DFT results

delafossite PdCoO2 in R-3m, -0.8% biaxial strain in the (10-10) plane
functional: HSEsol+SOC
volume: 9.8 Å³ per atom

Mn2Ni5Sn in Pbam
functional: DFT-r2SCAN
volume: 12.5 Å³ per atom

CsMgPuS₃ in Cmcm, orthorhombic
functional: r2SCAN+rVV10
volume: 29.0 Å³ per atom

S₂SeTe₃Y₆ in C2/m, monoclinic
functional: r2SCAN+rVV10
volume: 25.3 Å³ per atom

Ge₂PdRhSr in I-4m2, tetragonal
functional: DFT-r2SCAN
volume: 19.4 Å³ per atom

KVCl2F in P4/mmm
functional: r2SCAN+U
volume: 20.9 Å³ per atom

AuI in P42/ncm
functional: vdW-DF3-opt2
volume: 31.7 Å³ per atom
lab value: volume 32.48 Å³/atom (diffraction)

Hf3Zr3GeBi2 in P-6, 1 + 1 superlattice
functional: GAM
remark: doubtful: it relaxed to a cell whose proportions differ from the given one's by over 8%
volume: 22.6 Å³ per atom

ordered InTe₀.₅Se₀.₅ in R3m, rhombohedral
functional: r2SCAN+rVV10
volume: 32.7 Å³ per atom

Mo₂N₃Ta in R32, rhombohedral
functional: SCAN
volume: 10.3 Å³ per atom

ZnHg2S3 in Cc
functional: DFT-HSE06
volume: 23.7 Å³ per atom

GaPtTaTe₅ in C2/m, monoclinic
functional: r2SCAN+rVV10
volume: 27.6 Å³ per atom